Simulation summary

Formula  Symmetry  Case  Theory  Remark  Result  lab value
β-cristobalite silica  I-42d, tetragonal  +3% biaxial strain in the (100) plane  HSE06 hybrid DFT  -  calculated smallest valence-to-conduction band gap at the same k-point 7.209 eV; E_strain 8.226 meV/atom; average of the two in-plane principal stresses (tension taken as positive) 3.084 GPa  unstrained SiO2 (P42/mnm): optical gap = 8.75 eV (single crystal, 290 K, optical absorption threshold)
K5ScO4 (potassium scandium oxide)  Pmmn, orthorhombic  -  r2SCAN shifted to the HSE06 gap  -  refractive index n (λ → ∞) 1.65; optical permittivity ε_opt 2.71; refractive index at 589 nm 1.68; birefringence in the long-wavelength limit 0.027; birefringence value (Δn) at λ = 589 nm 0.030; Abbe number (ν_d) 29  -
AuBiO4  I-4  -  MACE-MPA-0 (machine-learned potential)  doubtful: it relaxed to a cell whose proportions differ from the given one's by over 8%  C44 7.03 GPa; polycrystalline Poisson's ratio ν (Hill average) 0.336; longitudinal sound velocity v_l (polycrystalline) 2.375 km/s; transverse wave speed c_T in a polycrystalline solid 1.180 km/s; elastic Debye temperature θ_D 151.5 K  -
rubidium iodate  Pmn21, orthorhombic  -  DFT (PBEsol)  -  static ε_r 8.9  -
Y-Zn compound Y2Zn  I4/mcm, tetragonal  -  MACE-MPA-0 (machine-learned potential)  -  formation energy from the elements -0.20 eV atom⁻¹  -
NaLi2S9  Imm2  -  r2SCAN meta-GGA  without LO-TO splitting  maximum zone-center phonon frequency (no LO-TO splitting) 567 1/cm  -
1T-ZrS2  P-3m1  holes  HSE06 + spin-orbit coupling  -  thermoelectric power (TEP) at 600 K with doping of 1e+18 per cubic centimetre 638 μV K⁻¹; thermoelectric power (TEP) at 600 K with doping of 1e+19 per cubic centimetre 440 μV K⁻¹; thermoelectric power (TEP) at 600 K with doping of 1e+20 per cubic centimetre 243 μV K⁻¹; thermoelectric power (TEP) at 600 K with doping of 1e+21 per cubic centimetre 88 μV K⁻¹  -
Fe-Pt-Al compound FePtAl  Cmcm, orthorhombic  -  r2SCAN meta-GGA  -  stiffness matrix element C44 72.7 GPa; stiffness matrix element C55 142 GPa; stiffness matrix element C66 89.6 GPa  -